r2SCAN predicts that ScPdGe in P-62m has an energy above the ground-state hull of 0.0 meV per atom, an E_coh per atom of 4.98 eV per atom, an electronic DOS g(EF) of 0.59 per eV per atom, a bare linear specific-heat coefficient γb of 4.14 mJ/(mol K²) and a density ρ of 7.25 g/cm3. When it is measured, the Sommerfeld coefficient is 6.39 mJ/(mol K²) (from 1 to 5 K, from the heat capacity, on a polycrystal).